{"formula": "intermetallic HfZr", "sg": "Pmma, No. 51", "xc": "PET-OMAD, quasi-harmonic to first order, at constant pressure (on a structure that the potential relaxed and DFT didn't)", "Cp at 300 K (MLIP) [J/(mol K)]": 49.0}
{"formula": "lithium barium telluride Li₄BaTe₃", "sg": "P4/mmm, No. 123", "case": "element: Ba", "xc": "r2SCAN, harmonic", "r2SCAN first phonon gap ω_top/ω_bottom (no gap = 1)": 1.92, "zero-point energy EZP from r2SCAN phonons [meV per atom]": 34.5, "r2SCAN vibrational entropy at 298 K [J/(mol K)]": 282.4, "average vibrational frequency of Ba (r2SCAN) [cm^-1]": 59, "mean force constant of Ba (r2SCAN) [N/m]": 32, "single-axis r.m.s. atomic displacement √⟨u²⟩ of Ba at T = 0 K (r2SCAN meta-GGA) [Å]": 0.0485}
{"formula": "intermetallic ZrPdSn", "sg": "F4̄3m, No. 216", "case": "temperature: 300", "xc": "PET-OMAD, anharmonic (SCPH), at 300 K, on a structure that the potential relaxed and DFT didn't", "volume at 300 K from SCPH with a machine-learned potential [Å^3/atom]": 21.08, "vibrational entropy at 300 K by SCPH in a learned potential [J/(mol K)]": 105.6, "experiment": "volume 21.05 Å³/atom (diffraction)"}
{"formula": "chalcopyrite LiGaTe2", "sg": "I-42d", "xc": "PBEsol", "lowest q = 0 optical phonon frequency ν_opt (minus sign if imaginary) [cm^-1]": 41.83, "αV/3 (300 K) [×10⁻⁶ K⁻¹]": 9.294, "average Grüneisen parameter at 300 K": 0.622, "isobaric heat capacity at 300 K [J/(mol K)]": 93.48, "entropy (298.15 K) [J/(mol K)]": 154.04, "experiment": "linear thermal expansion coefficient 9.8 10⁻⁶/K (chalcopyrite, 303 to 563 K, variable-temperature powder XRD)"}